| Formula | Symmetry | Case | Functional | Remark | Result | experiment |
|---|---|---|---|---|---|---|
| MnGe7O16 | No. 71 | temperature: 300 | DFT-r2SCAN | without scattering by spins | largest eigenvalue of κ_lat (r2SCAN, phonon BTE, T = 300 K) 44.52 W/mK; isotopically pure average lattice thermal conductivity at 300 K (r2SCAN, BTE) 39.42 W/mK; lattice thermal conductivity along the a axis at 300 K from the Boltzmann transport equation with r2SCAN 35.27 W/mK; b-axis lattice thermal conductivity at 300 K from the Boltzmann transport equation with r2SCAN 33.78 W/mK; lattice contribution to the c-axis thermal conductivity at 300 K from Boltzmann transport theory at the r2SCAN level 44.52 W/mK | - |
| Sc3TiSn2C2 | No. 156 | - | DFT-r2SCAN | - | spectral reflectance R(λ) at 450 nm 44 %; spectral reflectance R(λ) at 550 nm 50 %; spectral reflectance R(λ) at 633 nm 55 %; spectral reflectance R(λ) at 650 nm 55 % | - |
| V6AlSn | No. 38 | - | DFT-HSE06 | - | mean density of states in a window of roughly ±0.2 eV centred on EF 0.474 states/eV per atom | - |
| Mo15Se19 | R-3c | - | DFT-r2SCAN | - | L* (CIELAB colour) 68; a* (CIELAB colour) -1; b* (CIELAB color) 0.00; metric chroma C*ab 1 | - |
| Ta3V2C5 | - | slab model of the (100) surface, about 9 Å thick ({211} on the underlying cubic axes) | DFT-HSE06 | - | mean density of states in a window of roughly ±0.2 eV centred on EF 0.219 states/eV per atom | - |
| Sc2ZrCo | Cmcm | - | DFT-r2SCAN | - | net spin moment 0.00 Bohr magnetons per atom | - |
| Ba5BiAt5 | C2/m | - | r2SCAN+rVV10 | - | Ba 5p electron count per atom (filled states) 5.9; occupied Ba 5p band centre relative to EF -15.28 eV; Bi 6s electron count per atom (filled states) 1.8; occupied Bi 6s band centre relative to EF -10.69 eV; Bi 6p electron count per atom (filled states) 4.9; occupied Bi 6p band centre relative to EF -2.21 eV | - |
| ordered Hg0.5Cd0.5Se2C2N2 | No. 82 | - | DFT-r2SCAN | - | N quadrupolar coupling constant CQ (absolute value) 1.72 MHz; N NQR frequency ν_NQR (highest line) 1.50 MHz; main component Vzz of the EFG tensor at Se 53.3 ×10²¹ V/m²; η of the EFG at Se 0.63 | - |
| WC-type molybdenum mononitride | No. 187 | - | DFT-HSE06 | - | mean density of states in a window of roughly ±0.2 eV centred on EF 0.426 states/eV per atom; average electron speed at the Fermi level 8.081 10⁵ m/s | - |
| Zr3NiPt2Ga2Al | No. 38 | - | DFT-r2SCAN | - | average atomic basin volume of zirconium from Bader analysis 13.6 Å^3; average atomic basin volume of nickel from Bader analysis 18.6 Å^3; average atomic basin volume of platinum from Bader analysis 26.0 Å^3; average atomic basin volume of gallium from Bader analysis 16.2 Å^3; average atomic basin volume of aluminum from Bader analysis 9.1 Å^3 | - |
| C18H10Cl2O2S2 | No. 2 | at 2 GPa | DFT (LDA) | - | computed band gap Eg 1.14 eV | C18H10Cl2O2S2 (P-1) at ambient pressure: optical gap = 2.08 eV (295 K, optical spectroscopy) |
| WSi2/Si(111) metal-semiconductor junction, with Ca segregated at the interface | - | - | r2SCAN with HSE06 band edges | this method failed its lab check | Schottky barrier Φn 0.37 eV; Schottky barrier Φp 0.75 eV | - |
| trigonal Ho2O2Se(0001)/tetragonal BaSe3(100), lattice match 2 | - | - | r2SCAN+rVV10 with HSE06 band edges | 4f levels left out | barrier height for holes going from Ho2O2Se to BaSe3 0.813 eV; barrier height for electrons going from BaSe3 to Ho2O2Se 1.92 eV | - |
| YCoIrB2 | No. 119 | - | DFT-r2SCAN | - | main component Vzz of the EFG tensor at Y -9.27 ×10²¹ V/m²; η of the EFG at Y 0.00; η of the EFG at Co 0.00 | - |
| Ti2VPd | No. 123 | - | DFT-r2SCAN | - | bulk modulus K 140 GPa | - |
| SrNi2Sb2 | No. 139 | - | DFT-HSE06 | - | computed Eg (with SOC) 0.00 eV | - |